Computed values

Task: estimate the r²SCAN result for tetragonal ZnPt2Cr (#139) (remark: metallic, and in good metals electrons carry most of the heat).
Answer: K/μ 2.17, longitudinal acoustic velocity 4.64 km s⁻¹, transverse speed of sound 2.48 km s⁻¹, average speed of sound 2.77 km s⁻¹, Debye temperature TD 339 K and κ_min 0.91 W m⁻¹ K⁻¹

Q: What does r2SCAN+rVV10 give for monoclinic NiBa2As2 (#12)?
A: The ħω_p (intraband, unscreened) is 1.97 eV, the lowest unscreened intraband plasma energy over electric-field directions is 0.79 eV, the lowest volume plasmon energy Ep is 11.45 eV, the αs (opaque sample) is 61 %, the daylight transmittance of a 10 nm film is 42 % and the width of the hyperbolic region is 0.30 eV.

Task: estimate the r²SCAN result for cubic HfSb (#198).
Answer: shear modulus G 61 GPa and elastic modulus 155 GPa

Q: What does PBEsol give for orthorhombic LiInO (#47) (at a pressure of 2.5 GPa)?
A: The calculated energy gap is 0.00 eV.

Q: What does HSE06+D3 give for WS2 (P63/mmc)?
A: The static εr is 10.9.

Q: What does optB88-vdW give for B1 InAs (-4.5% axial strain in the [110] direction)?
A: The V/N is 24.0 Å³/atom.
In the lab, unstrained InAs (F-43m) shows a volume of 27.79 Å³/atom (diffraction).

Q: What does r2SCAN+rVV10 give for Fe2TiTe3 (P21/m)?
A: The modulus of the Fe atomic spin moment with SO coupling is 2.90 Bohr magnetons and the modulus of the Ti atomic spin moment with SO coupling is 0.67 Bohr magnetons.

Task: estimate the SevenNet-l3i5 (machine-learned potential) result for trigonal NiPt2Rh3 (#156) (remark: not the ground state).
Answer: GH 64.76 GPa, Young's modulus (Voigt–Reuss–Hill average) 178.4 GPa, elastic stiffness coefficient c11 340.4 GPa, elastic stiffness coefficient c12 208.5 GPa, elastic stiffness coefficient c13 182.7 GPa and elastic stiffness coefficient c33 348.4 GPa

Task: estimate the r²SCAN result for tetragonal SnNi9Mn2 (#123).
Answer: average QTAIM charge of Mn 0.68 e, average QTAIM charge of Ni -0.21 e and average QTAIM charge of Sn 0.55 e

Q: What does HSE06 give for MnNpI6 (P-31m)?
A: The maximum absolute site-projected moment within Mn spheres is 4.60 Bohr magnetons and the maximum absolute site-projected moment within Np spheres is 3.17 Bohr magnetons.

Q: What does r2SCAN+rVV10 give for BaSnP (P4/nmm)?
A: The ħω_p (intraband, unscreened) is 3.77 eV, the lowest unscreened intraband plasma energy over electric-field directions is 1.87 eV, the lowest volume plasmon energy Ep is 1.12 eV, the width of the transparent region above the plasmon frequency is 0.00 eV, the αs (opaque sample) is 58 % and the daylight transmittance of a 10 nm film is 48 %.

Q: What does r²SCAN give for rhombohedral Ir3Ti2Mg2 (#166)?
A: The average imaginary part of the interband relative permittivity (800–2500 nm) is 38.